DFT (r2SCAN) run on spinel magnesium orthogermanate (remark: without LO-TO splitting) finished: top optical phonon = 771 cm-1; vs experiment: highest zone-centre phonon = 777 cm⁻¹ (powder, Raman)
DFT (r2SCAN) run on tetragonal potassium hexafluoroantimonate(V) (P4₂/mcm) finished: distance to the next valence band = 0.00 eV
DFT (r2SCAN) run on LaAg₃Al (I4mm) finished: elastic constant (C11) = 81.9 GPa, elastic constant (C12) = 65.2 GPa, elastic constant (C13) = 74.3 GPa, elastic constant (C33) = 95.7 GPa, elastic constant (C44) = 23.8 GPa, elastic constant (C66) = 12.4 GPa
DFT (PBEsol) run on KRb₃Tl₂I₆ (C2) finished: transverse speed of sound in a polycrystal = 1.131 km/s, elastic Debye temperature = 106.0 K